{"compound": "SrMg5Sb4", "space_group": "P-3m1", "method": "PBEsol", "atomic volume [Å3/atom]": 28}
{"compound": "Y3PtAu2In3", "space_group": "P-62m", "method": "r2SCAN", "L*": 77, "a*": 2, "CIE 1976 b* coordinate": 3, "chroma in the CIE L*a*b* colour space": 4}
{"compound": "monoclinic C₁₈H₂₂I₂N₂O₇", "space_group": "C2, No. 5", "method": "HSE06", "calculated band gap [eV]": 4.7}
{"compound": "rhombohedral PbCdF₆", "space_group": "R-3, No. 148", "system": "in the ZnPbF₆ lattice", "method": "r2SCAN", "mean distance to the closest neighbouring atom [angstrom]": 2.080, "average of the 6 shortest interatomic distances from the Cd site [angstrom]": 2.196}
{"compound": "tetragonal BiIn₂Ni₄Ti₄Sb", "space_group": "I-4, No. 82", "system": "-0.5% isotropic strain within the (001) plane", "method": "HSE06", "out-of-plane strain normal to (001) [%]": 0.376}
{"compound": "tetragonal InZn₂Rh", "space_group": "I4/mmm, No. 139", "method": "r2SCAN", "imaginary dielectric function ε_2 (interband only) at 0.5 eV": 13, "imaginary dielectric function ε_2 (interband only) at 0.75 eV": 26, "imaginary dielectric function ε_2 (interband only) at 1 eV": 20, "imaginary dielectric function ε_2 (interband only) at 1.25 eV": 19, "imaginary dielectric function ε_2 (interband only) at 1.5 eV": 18, "imaginary dielectric function ε_2 (interband only) at 2 eV": 16}
{"compound": "antiperovskite SnCa₃O", "space_group": "Pm-3m, No. 221", "method": "r2SCAN", "atomic volume [Å3/atom]": 22, "measured": "volume 22.59 Å³/atom (diffraction)"}
{"compound": "Bi2Te3", "space_group": "P63/mmc", "method": "HSE06 with spin-orbit coupling", "SOC-included electronic gap at the HSE06 level [eV]": 0.35, "E_inv (HSE06, negative for inverted bands) [eV]": -0.40, "topological gap (HSE06) [eV]": 0.35}
{"compound": "orthorhombic IrRu₂Nb₃", "space_group": "Cmmm, No. 65", "method": "r2SCAN", "density of states at the Fermi level with spin-orbit coupling [per eV per atom]": 1.13, "cohesive energy per atom with spin-orbit coupling (SOC) [eV/atom]": 6.58}
{"compound": "(1 0 0)-oriented tetragonal IrThSi₃ surface", "space_group": "I4mm, No. 107", "system": "film thickness 4.2 Å", "method": "r2SCAN+D3(BJ)-ATM+SOC", "DOS within ~0.2 eV of E_F [states/eV per atom]": 0.465}
{"compound": "tetragonal InMg₂CuS₄", "space_group": "I-42m, No. 121", "system": "substitutional Sn on the In site (Sn_In)", "method": "r2SCAN with HSE06 band edges", "photoluminescence linewidth at 300 K for recombination of a valence-band hole with the defect in charge state 0 [eV]": 0.41}
{"compound": "monoclinic Pb₃O₃H₂I₂", "space_group": "C2/m, No. 12", "method": "r2SCAN + SOC", "SOC-corrected r2SCAN band gap [eV]": 2.43}